Simulation summary

Task: estimate the DFT-PBEsol result for B1 NaI.
Answer: directionally averaged linear coefficient of thermal expansion (CTE) at 300 K 42.12 ppm/°C, Grüneisen constant γ at 300 K 1.751, C$_P$(T = 300 K) 52.20 J/(mol K) and entropy at 298.15 K 97.64 J/(mol K)
As measured, NaI (Fm-3m) has a linear thermal expansion coefficient of 48 10⁻⁶/K (NaCl type), a Grüneisen parameter of 1.747 (rock salt, single crystal, 298 K, thermodynamic), a heat capacity of 52.09 J/(mol K) (298 K) and a standard entropy of 98.53 J/(mol K) (298 K).

Q: What does DFT-PBEsol give for NaYS$_2$ (R$\bar{3}$m)?
A: The directionally averaged linear coefficient of thermal expansion (CTE) at 300 K is 17.38 ppm/°C, the Grüneisen constant γ at 300 K is 1.417, the C$_P$(T = 300 K) is 94.88 J/(mol K) and the entropy at 298.15 K is 121.72 J/(mol K).

Task: estimate the DFT-PBEsol result for NaInS$_2$ (R$\bar{3}$m).
Answer: directionally averaged linear coefficient of thermal expansion (CTE) at 300 K 18.07 ppm/°C, Grüneisen constant γ at 300 K 1.455, C$_P$(T = 300 K) 95.64 J/(mol K) and entropy at 298.15 K 129.40 J/(mol K)

Task: estimate the PET-OMAD-S (machine-learned potential) result for Sc$_4$Ni$_3$PdSb$_4$ (P$\bar{4}$3m).
Answer: directionally averaged linear coefficient of thermal expansion (CTE) at 300 K 10.19 ppm/°C, Grüneisen constant γ at 300 K 1.564, C$_P$(T = 300 K) 285.1 J/(mol K) and entropy at 298.15 K 381.1 J/(mol K)

Q: What does DFT-PBEsol give for Al$_4$SbP$_3$ (P$\bar{4}$3m)?
A: The directionally averaged linear coefficient of thermal expansion (CTE) at 300 K is 3.366 ppm/°C, the Grüneisen constant γ at 300 K is 0.487, the C$_P$(T = 300 K) is 170.96 J/(mol K) and the entropy at 298.15 K is 195.44 J/(mol K).

Q: What does DFT-PBEsol give for Al (Fm$\bar{3}$m)?
A: The directionally averaged linear coefficient of thermal expansion (CTE) at 300 K is 19.67 ppm/°C, the Grüneisen constant γ at 300 K is 2.057, the C$_P$(T = 300 K) is 23.85 J/(mol K) and the entropy at 298.15 K is 26.90 J/(mol K).
In experiments on it, the linear thermal expansion coefficient is 23 10⁻⁶/K (fcc, 298 K), the Grüneisen parameter is 2.17 (fcc), the heat capacity is 24.3 J/(mol K) (300 K) and the standard entropy is 28.3 J/(mol K) (fcc, 298 K).

Task: estimate the DFT-PBEsol result for rock-salt RbF (Fm-3m).
Answer: directionally averaged linear coefficient of thermal expansion (CTE) at 300 K 34.67 ppm/°C, Grüneisen constant γ at 300 K 1.661, C$_P$(T = 300 K) 50.62 J/(mol K) and entropy at 298.15 K 80.84 J/(mol K)
Experiment gives it a linear thermal expansion coefficient of 34 10⁻⁶/K (NaCl structure, 298 K, dilatometer), a Grüneisen parameter of 1.4 (298 K, thermodynamic Grüneisen parameter), a heat capacity of 50.5 J/(mol K) (B1, 298.15 K) and a standard entropy of 18 cal/(mol K) (298 K).

Task: estimate the DFT-PBEsol result for rocksalt LaAs.
Answer: directionally averaged linear coefficient of thermal expansion (CTE) at 300 K 9.714 ppm/°C, Grüneisen constant γ at 300 K 1.480, C$_P$(T = 300 K) 48.92 J/(mol K) and entropy at 298.15 K 77.62 J/(mol K)

Q: What does PET-OMAD-S (machine-learned potential) give for BeH$_2$ (P3$_1$21) (remark: doubtful)?
A: The directionally averaged linear coefficient of thermal expansion (CTE) at 300 K is 16.45 ppm/°C, the CTE perpendicular to c at 300 K is 33.83 ppm/°C, the linear thermal expansivity along c at 300 K is -18.33 ppm/°C, the Grüneisen constant γ at 300 K is 0.585, the C$_P$(T = 300 K) is 31.95 J/(mol K) and the entropy at 298.15 K is 23.823 J/(mol K).
In the lab, BeH2 (phase not stated) shows a standard entropy of 17.6 J/(mol K) (298 K).

Task: estimate the DFT-PBE result for bcc Mo (2.5 GPa).
Answer: directionally averaged linear coefficient of thermal expansion (CTE) at 300 K 5.130 ppm/°C, Grüneisen constant γ at 300 K 1.664, C$_P$(T = 300 K) 23.88 J/(mol K) and entropy at 298.15 K 29.19 J/(mol K)
In the lab, Mo (Im-3m) at ambient pressure shows a linear thermal expansion coefficient of 5 10⁻⁶/K (polycrystal, 298 to 373 K, dilatometry), a Grüneisen parameter of 1.58 (at normal volume (V/V0 = 1)), a heat capacity of 24.1 J/(mol K) and a standard entropy of 6.83 cal/(mol K) (298 K, low-temperature calorimetry).

Task: estimate the DFT-PBEsol result for LaZn (Pm$\bar{3}$m) (4 GPa).
Answer: directionally averaged linear coefficient of thermal expansion (CTE) at 300 K 6.592 ppm/°C, Grüneisen constant γ at 300 K 0.766, C$_P$(T = 300 K) 50.34 J/(mol K) and entropy at 298.15 K 92.82 J/(mol K)

Task: estimate the DFT-PBEsol result for thiogallate-type CdAl$_2$S$_4$.
Answer: directionally averaged linear coefficient of thermal expansion (CTE) at 300 K 6.973 ppm/°C, Grüneisen constant γ at 300 K 0.528, C$_P$(T = 300 K) 151.41 J/(mol K) and entropy at 298.15 K 190.47 J/(mol K)

Task: estimate the DFT-PBEsol result for Y$_3$ScNi$_4$Bi$_4$ (P$\bar{4}$3m).
Answer: directionally averaged linear coefficient of thermal expansion (CTE) at 300 K 11.41 ppm/°C, Grüneisen constant γ at 300 K 1.691, C$_P$(T = 300 K) 291.8 J/(mol K) and entropy at 298.15 K 438.4 J/(mol K)

Task: estimate the PET-OMAD-S (machine-learned potential) result for rock-salt CsCl (Fm-3m).
Answer: directionally averaged linear coefficient of thermal expansion (CTE) at 300 K 44.47 ppm/°C, Grüneisen constant γ at 300 K 1.903, C$_P$(T = 300 K) 52.98 J/(mol K) and entropy at 298.15 K 105.62 J/(mol K)
Measurements on CsCl (CsCl type, Pm-3m) find a Grüneisen parameter of 2.027 (293 K). Measurements on CsCl (Pm-3m) find a linear thermal expansion coefficient of 50 10⁻⁶/K (298 K) and a heat capacity of 52.44 J/(mol K) (298 K). Measurements on CsCl (cubic, Pm-3m) find a standard entropy of 101.2 J/(mol K) (298 K).

Task: estimate the DFT-PBEsol result for Au (Fm$\bar{3}$m) (4.5 GPa).
Answer: directionally averaged linear coefficient of thermal expansion (CTE) at 300 K 12.04 ppm/°C, Grüneisen constant γ at 300 K 2.960, C$_P$(T = 300 K) 25.41 J/(mol K) and entropy at 298.15 K 46.08 J/(mol K)
When Au (Fm-3m) at ambient pressure is measured, the linear thermal expansion coefficient is 14.2 10⁻⁶/K (298 K, CRC Handbook value), the Grüneisen parameter is 3.05 and the heat capacity is 25.4 J/(mol K) (bulk). When Au (fcc, Fm-3m) at ambient pressure is measured, the standard entropy is 47.4 J/(mol K) (298.15 K).

Task: estimate the DFT-PBEsol result for AlB2-type TaB$_2$ (P6/mmm).
Answer: directionally averaged linear coefficient of thermal expansion (CTE) at 300 K 6.015 ppm/°C, Grüneisen constant γ at 300 K 1.886, C$_P$(T = 300 K) 50.25 J/(mol K) and entropy at 298.15 K 47.37 J/(mol K)
As measured, it has a linear thermal expansion coefficient of 8.2 10⁻⁶/K (300 to 1300 K), a heat capacity of 48.12 J/(mol K) (AlB2 type) and a standard entropy of 44.4 J/(mol K) (298 K).

Task: estimate the PET-OMAD-S (machine-learned potential) result for Cr3W (Fm-3m).
Answer: directionally averaged linear coefficient of thermal expansion (CTE) at 300 K 6.812 ppm/°C, Grüneisen constant γ at 300 K 1.777, C$_P$(T = 300 K) 91.04 J/(mol K) and entropy at 298.15 K 102.32 J/(mol K)

Task: estimate the PET-OMAD-S (machine-learned potential) result for Hf2CN (P4/mmm).
Answer: directionally averaged linear coefficient of thermal expansion (CTE) at 300 K 6.421 ppm/°C, Grüneisen constant γ at 300 K 1.754, C$_P$(T = 300 K) 77.56 J/(mol K) and entropy at 298.15 K 83.32 J/(mol K)

Q: What does DFT-PBEsol give for rocksalt SnSe?
A: The directionally averaged linear coefficient of thermal expansion (CTE) at 300 K is 20.64 ppm/°C, the Grüneisen constant γ at 300 K is 2.357, the C$_P$(T = 300 K) is 51.14 J/(mol K) and the entropy at 298.15 K is 94.06 J/(mol K).
As measured, SnSe (Pnma) has a heat capacity of 47.44 J/(mol K) (polycrystal, 295 K, differential scanning calorimetry) and a standard entropy of 86.2 J/(mol K) (298 K).

Q: What does PET-OMAD-S (machine-learned potential) give for Ba2Mg4BiAs3 (Cm)?
A: The directionally averaged linear coefficient of thermal expansion (CTE) at 300 K is 14.63 ppm/°C, the Grüneisen constant γ at 300 K is 1.309, the C$_P$(T = 300 K) is 241.4 J/(mol K) and the entropy at 298.15 K is 375.4 J/(mol K).

Q: What does PET-OMAD-S (machine-learned potential) give for cubic BaCl2 (Fm-3m)?
A: The directionally averaged linear coefficient of thermal expansion (CTE) at 300 K is 30.58 ppm/°C, the Grüneisen constant γ at 300 K is 2.318, the C$_P$(T = 300 K) is 77.34 J/(mol K) and the entropy at 298.15 K is 127.77 J/(mol K).
In the lab, BaCl2 (Pnma) shows a heat capacity of 75.1 J/(mol K) (298.15 K) and a standard entropy of 123.7 J/(mol K) (298.15 K, evaluated compilation).

Q: What does PET-OMAD-S (machine-learned potential) give for CoOs3Al4 (Im-3m)?
A: The directionally averaged linear coefficient of thermal expansion (CTE) at 300 K is 7.489 ppm/°C, the Grüneisen constant γ at 300 K is 1.776, the C$_P$(T = 300 K) is 178.72 J/(mol K) and the entropy at 298.15 K is 209.28 J/(mol K).

Task: estimate the DFT-PBEsol result for NaCl-type NaBr.
Answer: directionally averaged linear coefficient of thermal expansion (CTE) at 300 K 38.39 ppm/°C, Grüneisen constant γ at 300 K 1.628, C$_P$(T = 300 K) 51.28 J/(mol K) and entropy at 298.15 K 85.90 J/(mol K)
Experiment gives NaBr (Fm-3m) a linear thermal expansion coefficient of 42 10⁻⁶/K (rocksalt, 293 K), a Grüneisen parameter of 1.65 (NaCl structure, from thermal data), a heat capacity of 51.38 J/(mol K) (298 K) and a standard entropy of 86.82 J/(mol K) (single crystal, 298.15 K, low-temperature calorimetry).

Task: estimate the PET-OMAD-S (machine-learned potential) result for HfTaB$_4$ (Pmmm).
Answer: directionally averaged linear coefficient of thermal expansion (CTE) at 300 K 7.016 ppm/°C, Grüneisen constant γ at 300 K 1.758, C$_P$(T = 300 K) 100.92 J/(mol K) and entropy at 298.15 K 92.40 J/(mol K)